Calculated properties

Th5Ge2S3 (I4/mmm) by DFT-PBE -> net magnetic moment 0.00 μB per atom
Sn2RuY (Cmcm) by DFT-PBEsol -> density 8.41 g/cm³, states at Fermi level 0.40 per eV per atom
ZnCaSbF (P4/nmm) by DFT-PBEsol -> density 5.287 g/cm³, mean distance to the nearest neighbour 2.535 Å, lattice constant a 4.124 Å, lattice constant c 9.093 Å, mean distance from the Ca site to its 4 nearest neighbours 2.375 Å
SnPb2Li (Fm-3m) by DFT-PBEsol -> formation energy -0.09 eV per atom
rutile germanium oxide, pressurized to 6 GPa by rigid-ion Morse (force field) -> volume 9.2 Å³ per atom [observed: GeO2 (P42/mnm) at ambient pressure: volume 9.22 Å³/atom (diffraction)]
barium calcium tungstate (I4/m) by r2SCANh -> formation energy -3.06 eV per atom
rock-salt lead(II) selenide (Fm-3m), pressurized to 8 GPa by DFT-PBEsol (remark: doubtful) -> mean linear thermal expansion coefficient at 300 K 8.462 10⁻⁶/K, mean Grüneisen parameter at 300 K 1.390 [observed: PbSe (Fm-3m) at ambient pressure: Grüneisen parameter 2 (powder, 298 K, thermodynamic); PbSe (clausthalite, Fm-3m) at ambient pressure: linear thermal expansion coefficient 20 10⁻⁶/K (298 K)]
magnesium aluminum oxide spinel (Fd-3m) by DFT-PBEsol -> lowest optical phonon at the zone centre (negative if imaginary) 254.3 cm⁻¹, mean lattice thermal conductivity at 300 K 34.07 W/(m K), mean lattice thermal conductivity at 300 K with a single isotope of each element 34.49 W/(m K) [observed: thermal conductivity 14.6 W/(m K) (spinel, 300 K)]
2-manganese tetraphosphide by r2SCAN+rVV10 -> density 4.12 g/cm³, energy above competing phases -74 meV/atom, cohesive energy 3.90 eV/atom [observed: density 4.065 g/cm³ (triclinic 2-layer (2L), 298 K, X-ray density)]
monoclinic MnSb2S4 by DFT-r2SCAN -> formation energy -0.53 eV per atom
Bi2HgBa2 (Ibam) by r2SCAN+rVV10 -> density 7.52 g/cm³, energy above competing phases 23 meV/atom, cohesive energy 2.97 eV/atom, states at Fermi level 0.10 per eV per atom
MoScBiO6 (Pca2_1) by r2SCAN, of the electrons alone, at long wavelengths -> refractive index 2.330, birefringence 0.079
Cu2LiGe (Fm-3m) by WC -> density of states within about 0.2 eV of the Fermi level 0.231 states/eV per atom, mean Fermi velocity 10.82 10⁵ m/s
KLi2As (Pmmn) by r2SCAN+rVV10 -> density 2.32 g/cm³, energy above competing phases -13 meV/atom, cohesive energy 2.52 eV/atom
AlYN2 (P3m1) by MACE-MPA-0 (machine-learned potential) -> lowest optical phonon at the zone centre (negative if imaginary) 145.0 cm⁻¹
AuAgCs2Cl6 (I4/mmm) by r2SCAN+rVV10 (remark: or more) -> electron mass in the heaviest direction 50 mₑ, greatest mass of either carrier in any direction 50 mₑ